Within DFT (r2SCAN), CuNbOF4 (No. 5) is found to have a formation energy of -2.64 eV/atom.

Within DFT (r2SCAN), PbV2O6 (R3) is found to have a formation energy of -2.26 eV/atom. In the lab, PbV2O6 (Pnma) shows a formation enthalpy of -1842 kJ/mol, or -2.121 eV/atom (room-temperature solution calorimetry).

Within DFT-PBE, Dy2MgSn2 (No. 127) is found to have a formation energy of -0.62 eV/atom.

Within DFT-PBEsol, Na2LiGaH6 (No. 225) is found to have a formation energy of -0.13 eV/atom.